1. Cu8Ga2Al in C2/m: r²SCAN isochoric heat capacity (50 K) 70 J/(mol K), isochoric heat capacity (100 K) 174 J/(mol K), isochoric heat capacity (200 K) 241 J/(mol K), isochoric heat capacity (298 K) 258 J/(mol K), isochoric heat capacity (600 K) 271 J/(mol K), isochoric heat capacity (1000 K) 273 J/(mol K)
2. GaCuTeSe in #24: r2SCAN+rVV10 isochoric heat capacity (50 K) 36.8 J/(mol K), isochoric heat capacity (100 K) 69.2 J/(mol K), isochoric heat capacity (200 K) 90.0 J/(mol K), isochoric heat capacity (298 K) 95.2 J/(mol K), isochoric heat capacity (600 K) 98.4 J/(mol K), isochoric heat capacity (1000 K) 99.2 J/(mol K)
3. Y₂NBr₂Cl in #12: r2SCAN+rVV10 isochoric heat capacity (50 K) 40.8 J/(mol K), isochoric heat capacity (100 K) 87.0 J/(mol K), isochoric heat capacity (200 K) 122.4 J/(mol K), isochoric heat capacity (298 K) 135.0 J/(mol K), isochoric heat capacity (600 K) 145.2 J/(mol K), isochoric heat capacity (1000 K) 148.2 J/(mol K)
4. YBiOS2 in P4/nmm: r2SCAN+rVV10 isochoric heat capacity (50 K) 34.5 J/(mol K), isochoric heat capacity (100 K) 69.0 J/(mol K), isochoric heat capacity (200 K) 100.0 J/(mol K), isochoric heat capacity (298 K) 111.5 J/(mol K), isochoric heat capacity (600 K) 121.0 J/(mol K), isochoric heat capacity (1000 K) 123.5 J/(mol K)
5. Bi₃Sr₅ in #193: r2SCAN+rVV10 isochoric heat capacity (50 K) 124.8 J/(mol K), isochoric heat capacity (100 K) 174.4 J/(mol K), isochoric heat capacity (200 K) 192.8 J/(mol K), isochoric heat capacity (298 K) 196.0 J/(mol K), isochoric heat capacity (600 K) 198.4 J/(mol K), isochoric heat capacity (1000 K) 199.2 J/(mol K)
6. CrB-type PtHf: r²SCAN isochoric heat capacity (50 K) 22.8 J/(mol K), isochoric heat capacity (100 K) 39.8 J/(mol K), isochoric heat capacity (200 K) 47.0 J/(mol K), isochoric heat capacity (298 K) 48.6 J/(mol K), isochoric heat capacity (600 K) 49.6 J/(mol K), isochoric heat capacity (1000 K) 49.8 J/(mol K)
7. MgCa₃Te₄ in #123: r2SCAN+rVV10 isochoric heat capacity (50 K) 88.0 J/(mol K), isochoric heat capacity (100 K) 151.2 J/(mol K), isochoric heat capacity (200 K) 184.8 J/(mol K), isochoric heat capacity (298 K) 192.8 J/(mol K), isochoric heat capacity (600 K) 197.6 J/(mol K), isochoric heat capacity (1000 K) 199.2 J/(mol K)
8. WGd₂O₆ in #19: r²SCAN isochoric heat capacity (50 K) 35.1 J/(mol K), isochoric heat capacity (100 K) 80.1 J/(mol K), isochoric heat capacity (200 K) 141.3 J/(mol K), isochoric heat capacity (298 K) 173.7 J/(mol K), isochoric heat capacity (600 K) 208.8 J/(mol K), isochoric heat capacity (1000 K) 218.7 J/(mol K)
9. Ti₃O in #163: r²SCAN isochoric heat capacity (50 K) 7.2 J/(mol K), isochoric heat capacity (100 K) 33.6 J/(mol K), isochoric heat capacity (200 K) 69.2 J/(mol K), isochoric heat capacity (298 K) 83.6 J/(mol K), isochoric heat capacity (600 K) 95.2 J/(mol K), isochoric heat capacity (1000 K) 98.0 J/(mol K)
10. Mn₃B₄ in #71: r²SCAN isochoric heat capacity (50 K) 4.9 J/(mol K), isochoric heat capacity (100 K) 32.2 J/(mol K), isochoric heat capacity (200 K) 84.7 J/(mol K), isochoric heat capacity (298 K) 117.6 J/(mol K), isochoric heat capacity (600 K) 155.4 J/(mol K), isochoric heat capacity (1000 K) 167.3 J/(mol K)
11. InBiBa₂Se₅ in #36: r2SCAN+rVV10 isochoric heat capacity (50 K) 112.5 J/(mol K), isochoric heat capacity (100 K) 180.0 J/(mol K), isochoric heat capacity (200 K) 211.5 J/(mol K), isochoric heat capacity (298 K) 218.7 J/(mol K), isochoric heat capacity (600 K) 223.2 J/(mol K), isochoric heat capacity (1000 K) 224.1 J/(mol K)
12. SnHfS₃ in #62: r2SCAN+rVV10 isochoric heat capacity (50 K) 36.5 J/(mol K), isochoric heat capacity (100 K) 70.5 J/(mol K), isochoric heat capacity (200 K) 104.0 J/(mol K), isochoric heat capacity (298 K) 114.5 J/(mol K), isochoric heat capacity (600 K) 122.0 J/(mol K), isochoric heat capacity (1000 K) 123.5 J/(mol K)
13. BiCoZr in #216: r²SCAN isochoric heat capacity (50 K) 20.7 J/(mol K), isochoric heat capacity (100 K) 48.0 J/(mol K), isochoric heat capacity (200 K) 66.0 J/(mol K), isochoric heat capacity (298 K) 70.8 J/(mol K), isochoric heat capacity (600 K) 73.8 J/(mol K), isochoric heat capacity (1000 K) 74.4 J/(mol K)
14. LiHgPS4 in I-4: r²SCAN isochoric heat capacity (50 K) 48.3 J/(mol K), isochoric heat capacity (100 K) 84.0 J/(mol K), isochoric heat capacity (200 K) 129.5 J/(mol K), isochoric heat capacity (298 K) 149.8 J/(mol K), isochoric heat capacity (600 K) 167.3 J/(mol K), isochoric heat capacity (1000 K) 172.2 J/(mol K)
15. Ta₃B₂ in #127: r²SCAN isochoric heat capacity (50 K) 16.0 J/(mol K), isochoric heat capacity (100 K) 48.0 J/(mol K), isochoric heat capacity (200 K) 82.0 J/(mol K), isochoric heat capacity (298 K) 100.0 J/(mol K), isochoric heat capacity (600 K) 117.0 J/(mol K), isochoric heat capacity (1000 K) 122.0 J/(mol K)
16. MnNaRb₂F₆ in #139: r2SCAN+U isochoric heat capacity (50 K) 63 J/(mol K), isochoric heat capacity (100 K) 133 J/(mol K), isochoric heat capacity (200 K) 198 J/(mol K), isochoric heat capacity (298 K) 222 J/(mol K), isochoric heat capacity (600 K) 242 J/(mol K), isochoric heat capacity (1000 K) 247 J/(mol K)
17. HgK₄Sb₂ in #166: r2SCAN+rVV10 isochoric heat capacity (50 K) 107.1 J/(mol K), isochoric heat capacity (100 K) 150.5 J/(mol K), isochoric heat capacity (200 K) 168.0 J/(mol K), isochoric heat capacity (298 K) 171.5 J/(mol K), isochoric heat capacity (600 K) 173.6 J/(mol K), isochoric heat capacity (1000 K) 174.3 J/(mol K)
18. Mn₂Hf in #194: r²SCAN isochoric heat capacity (50 K) 17.7 J/(mol K), isochoric heat capacity (100 K) 45.3 J/(mol K), isochoric heat capacity (200 K) 64.8 J/(mol K), isochoric heat capacity (298 K) 70.2 J/(mol K), isochoric heat capacity (600 K) 73.5 J/(mol K), isochoric heat capacity (1000 K) 74.4 J/(mol K)
19. SrLa2S2F4 in I4/mmm: r²SCAN isochoric heat capacity (50 K) 45.0 J/(mol K), isochoric heat capacity (100 K) 119.7 J/(mol K), isochoric heat capacity (200 K) 185.4 J/(mol K), isochoric heat capacity (298 K) 205.2 J/(mol K), isochoric heat capacity (600 K) 219.6 J/(mol K), isochoric heat capacity (1000 K) 222.3 J/(mol K)
20. monticellite (calcium magnesium orthosilicate) (CaMgSiO4): r²SCAN isochoric heat capacity (50 K) 9.1 J/(mol K), isochoric heat capacity (100 K) 40.6 J/(mol K), isochoric heat capacity (200 K) 91.7 J/(mol K), isochoric heat capacity (298 K) 121.1 J/(mol K), isochoric heat capacity (600 K) 156.1 J/(mol K), isochoric heat capacity (1000 K) 167.3 J/(mol K); vs measured: heat capacity = 123 J/(mol K) (298.15 K, evaluated compilation)
21. C15 Pd₂Ca: r²SCAN isochoric heat capacity (50 K) 27.6 J/(mol K), isochoric heat capacity (100 K) 53.7 J/(mol K), isochoric heat capacity (200 K) 68.4 J/(mol K), isochoric heat capacity (298 K) 71.7 J/(mol K), isochoric heat capacity (600 K) 74.1 J/(mol K), isochoric heat capacity (1000 K) 74.4 J/(mol K)
22. CrH₂C₄PO₄ in #64: r2SCAN+rVV10 isochoric heat capacity (50 K) 49 J/(mol K), isochoric heat capacity (100 K) 88 J/(mol K), isochoric heat capacity (200 K) 145 J/(mol K), isochoric heat capacity (298 K) 184 J/(mol K), isochoric heat capacity (600 K) 235 J/(mol K), isochoric heat capacity (1000 K) 264 J/(mol K)
23. SrZnO₂ (strontium zinc oxide) in #152: r²SCAN isochoric heat capacity (50 K) 20.8 J/(mol K), isochoric heat capacity (100 K) 45.2 J/(mol K), isochoric heat capacity (200 K) 72.8 J/(mol K), isochoric heat capacity (298 K) 84.4 J/(mol K), isochoric heat capacity (600 K) 95.2 J/(mol K), isochoric heat capacity (1000 K) 98.0 J/(mol K)
24. PtAgBa₂O₆ in #87: r²SCAN isochoric heat capacity (50 K) 61 J/(mol K), isochoric heat capacity (100 K) 121 J/(mol K), isochoric heat capacity (200 K) 186 J/(mol K), isochoric heat capacity (298 K) 214 J/(mol K), isochoric heat capacity (600 K) 239 J/(mol K), isochoric heat capacity (1000 K) 246 J/(mol K)
25. HfGeTe in P4/nmm: r2SCAN+rVV10 isochoric heat capacity (50 K) 25.2 J/(mol K), isochoric heat capacity (100 K) 53.4 J/(mol K), isochoric heat capacity (200 K) 68.4 J/(mol K), isochoric heat capacity (298 K) 71.7 J/(mol K), isochoric heat capacity (600 K) 74.1 J/(mol K), isochoric heat capacity (1000 K) 74.7 J/(mol K)
26. MgCdTe2 in Pmn21: r2SCAN+rVV10 isochoric heat capacity (50 K) 45.6 J/(mol K), isochoric heat capacity (100 K) 72.8 J/(mol K), isochoric heat capacity (200 K) 90.8 J/(mol K), isochoric heat capacity (298 K) 95.6 J/(mol K), isochoric heat capacity (600 K) 98.8 J/(mol K), isochoric heat capacity (1000 K) 99.2 J/(mol K)
27. HgZnS2 in Cm: r²SCAN isochoric heat capacity (50 K) 34.4 J/(mol K), isochoric heat capacity (100 K) 59.2 J/(mol K), isochoric heat capacity (200 K) 84.4 J/(mol K), isochoric heat capacity (298 K) 92.0 J/(mol K), isochoric heat capacity (600 K) 97.6 J/(mol K), isochoric heat capacity (1000 K) 99.2 J/(mol K)
28. MnCo₂Se₄ in #227: r²SCAN isochoric heat capacity (50 K) 35.7 J/(mol K), isochoric heat capacity (100 K) 97.3 J/(mol K), isochoric heat capacity (200 K) 147.7 J/(mol K), isochoric heat capacity (298 K) 161.7 J/(mol K), isochoric heat capacity (600 K) 171.5 J/(mol K), isochoric heat capacity (1000 K) 173.6 J/(mol K)
29. PtFeBiO₆ in #163: r2SCAN+U isochoric heat capacity (50 K) 26.1 J/(mol K), isochoric heat capacity (100 K) 70.2 J/(mol K), isochoric heat capacity (200 K) 136.8 J/(mol K), isochoric heat capacity (298 K) 173.7 J/(mol K), isochoric heat capacity (600 K) 208.8 J/(mol K), isochoric heat capacity (1000 K) 218.7 J/(mol K)
30. CuLa₃SiSe₇ in #173: r2SCAN+rVV10 isochoric heat capacity (50 K) 113 J/(mol K), isochoric heat capacity (100 K) 208 J/(mol K), isochoric heat capacity (200 K) 266 J/(mol K), isochoric heat capacity (298 K) 282 J/(mol K), isochoric heat capacity (600 K) 295 J/(mol K), isochoric heat capacity (1000 K) 298 J/(mol K)
31. HfTe₅ (hafnium pentatelluride) in #63: r2SCAN+rVV10 isochoric heat capacity (50 K) 78.0 J/(mol K), isochoric heat capacity (100 K) 122.4 J/(mol K), isochoric heat capacity (200 K) 141.6 J/(mol K), isochoric heat capacity (298 K) 145.8 J/(mol K), isochoric heat capacity (600 K) 148.8 J/(mol K), isochoric heat capacity (1000 K) 149.4 J/(mol K)
32. Zn₂SrSb₂ in #164: r2SCAN+rVV10 isochoric heat capacity (50 K) 58.0 J/(mol K), isochoric heat capacity (100 K) 98.5 J/(mol K), isochoric heat capacity (200 K) 117.0 J/(mol K), isochoric heat capacity (298 K) 121.0 J/(mol K), isochoric heat capacity (600 K) 124.0 J/(mol K), isochoric heat capacity (1000 K) 124.5 J/(mol K)